{"compound": "trigonal Sc₂Ge₂S₅", "space_group": "P3̄m1, no. 164", "system": "two-dimensional structure, 1-layer", "method": "rev-vdW-DF2", "formation enthalpy [eV/atom]": -1.24}
{"compound": "trigonal palladium ditelluride (PdTe₂)", "space_group": "P3̄m1, no. 164", "system": "under biaxial strain of +1.6% in the (0001) plane", "method": "SevenNet-0 (machine-learned potential)", "atomic volume [Å3/atom]": 25.8, "experiment": "unstrained PdTe2 (P-3m1): volume 23.90 Å³/atom (113 K, diffraction)"}
{"compound": "YZrN2", "space_group": "I41/amd", "method": "r2SCAN with the coupling to phonons", "r2SCAN Sommerfeld coefficient [mJ/(mol K²)]": 3.87}
{"compound": "hexagonal Be₃RhMn₂", "space_group": "P6₃/mmc, no. 194", "method": "r²SCAN", "mass density [g/cm³]": 6.01, "cohesive energy (E_coh) [eV/atom]": 4.23, "density of states at the Fermi energy [per eV per atom]": 0.353}